First-principles data

* C32H28N2O6S2 in P-1: r2SCAN+rVV10 shifted to the HSE06 gap refractive index at long wavelengths 1.85, electronic permittivity 3.42, refractive index at 589 nm 1.94, birefringence at long wavelengths 0.486, birefringence at 589 nm 0.639, Abbe number 9.4
* Ni9ZnSi2 in P4/mmm: PBEsol energy of formation -0.39 eV/atom
* WSSe/MoSSe van der Waals heterostructure: r2SCAN+rVV10 with HSE06 band edges electron barrier from the lower sheet into the upper 0.321 eV
* SiGe2 in P-3m1: r²SCAN volume 21.8 Å³/atom
* Sr3TiGe2O9 in P-3m1: r²SCAN energy above hull 31 meV/atom, cohesive energy 5.69 eV/atom, density 5.88 g/cm³
* Ag6W3O8(TeO3)4 in C2/c, N on O's site, site 8f at 0.23 0.41 0.45: r2SCAN with HSE06 band edges zero phonon line (electron capture at charge 0) 2.93 eV, relaxation energy (electron capture at charge 0) 0.73 eV, mean phonon energy (electron capture at charge 0) 57 meV, classical barrier to nonradiative capture (electron capture at charge 0) 1.68 eV, emission peak if radiative (electron capture at charge 0) 2.21 eV, emission width at 300 K (electron capture at charge 0) 0.53 eV
* Li2TiN2 in P-3m1, uniaxially strained by -1.2% along [1-100]: PET-MAD-S 1.6+D3(BJ) (machine-learned potential) energy relative to the unstrained cell 1.460 meV/atom, uniaxial stress, positive in tension -4.483 GPa
* KNaSi2O5 in P2_1/c: r²SCAN rms displacement at 298 K (Si, a) 0.076 Å, rms displacement at 298 K (Si, b) 0.081 Å, rms displacement at 298 K (Si, c) 0.087 Å, rms displacement at 298 K (O, a) 0.107 Å, rms displacement at 298 K (O, b) 0.106 Å, rms displacement at 298 K (O, c) 0.110 Å
* Nb6WAl in Pm-3: PBEsol density of states within about 0.2 eV of the Fermi level 0.779 states/eV per atom, shear modulus (Hill average) 75.87 GPa, Young's modulus (Hill average) 201.2 GPa, elastic constant C11 324.7 GPa, elastic constant C12 126.6 GPa, elastic constant C44 63.43 GPa
* ScZnSi in Pnma: r²SCAN quadrupole coupling size (Zn) 8.62 MHz, highest NQR line (Zn) 2.57 MHz, field gradient Vzz (Si) 2.98 ×10²¹ V/m², field gradient's asymmetry (Si) 0.24
* orthorhombic AgGaS2: r²SCAN shear modulus 21.1 GPa, Young's modulus 57.4 GPa, Poisson ratio 0.36, density 4.65 g/cm³, hydrostatic bulk modulus 67.2 GPa, universal anisotropy index 0.21; vs measured: AgGaS2 (I-42d): shear modulus 19 GPa, Young's modulus 52 GPa, Poisson's ratio 0.37, bulk modulus 60 GPa (give or take 8, by high-pressure x-ray diffraction); AgGaS2 (chalcopyrite, I-42d): density 4.72 g/cm³ (X-ray)
* Y3Pd3Ga8 in Immm: r²SCAN mean interband ε2 from 800 to 2500 nm 33
* Y3Mg3PtCuAl in P-6: r²SCAN theoretical band gap 0.00 eV
* Y2ScMg6 in P6/mmm: r²SCAN resistivity times mean free path along worst axis 19.5 ×10⁻¹⁶ Ω m², spin polarisation of current -1 %
* BaY2O4 in Pnma, O vacancy, Wyckoff position 4c at (0.07, 0.25, 0.57), growth conditions giving the defect its lowest formation energy: r2SCAN with HSE06 band edges (remark: further charges may be stable) formation energy with Fermi level in mid gap -1.21 eV
* CsGeBrF2 in P2_1/m: r2SCAN+rVV10 shifted to the HSE06 gap onset of direct absorption at 1 per μm 4.63 eV, theoretical onset above band gap 0.03 eV, onset of direct absorption at 10 per μm 4.66 eV, direct absorption at 589 nm 0.00 per μm, efficiency of an ideal solar cell 0.5 μm thick by direct absorption 0.0 %
* BiAlS3 in P2_1/c: r2SCAN+rVV10 and r2SCAN hole Frohlich coupling 1.91, hole polaron binding 55 meV, hole polaron mass 1.4 m_e
* Sr2PdZnAl6 in R-3: r²SCAN mean Bader basin volume (Sr) 21.6 Å³, mean Bader basin volume (Pd) 36.2 Å³, mean Bader basin volume (Zn) 26.7 Å³, mean Bader basin volume (Al) 18.8 Å³
* PdO2 in Pnnm: r²SCAN energy above hull 0.0 meV/atom, cohesive energy 3.71 eV/atom, density 7.33 g/cm³; vs measured: PdO2 (rutile, P42/mnm): density 7.44 g/cm³ (powder, pycnometric)
* HfGeO4 in Cmmm, temperature: 300: Boltzmann equation in r2SCAN mean lattice thermal conductivity at 300 K by the Boltzmann equation in r2SCAN 20.96 W/(m K), lattice thermal conductivity in r2SCAN at 300 K in the worst direction 16.8 W/(m K), ratio of the best direction's lattice thermal conductivity to the worst's at 300 K by the Boltzmann equation in r2SCAN 1.50, mean width of the phonons, as a share of their frequency, at 300 K by the Boltzmann equation in r2SCAN 1.87 %, share of the lattice thermal conductivity that is tunnelling between modes at 300 K by the Boltzmann equation in r2SCAN 1.58 %
* SrSiTeO6 in P312, (11-22) surface, O-terminated, with O beneath: r²SCAN surface energy 1.05 J/m2
* RuRh3 in P4/mmm: r²SCAN states at the Fermi level 1.19 per eV per atom
* amorphous Si0.59N0.36H0.05 (2.569 g/cc): r2SCAN+rVV10 (remark: a learned potential made the glass) harmonic heat capacity (100 K) 0.222 J/(g K), harmonic heat capacity (150 K) 0.387 J/(g K), harmonic heat capacity (200 K) 0.527 J/(g K), harmonic heat capacity (250 K) 0.641 J/(g K), harmonic heat capacity (300 K) 0.731 J/(g K), harmonic heat capacity (400 K) 0.858 J/(g K)
* TiCu4Sn in F-43m: r²SCAN energy of formation -0.03 eV/atom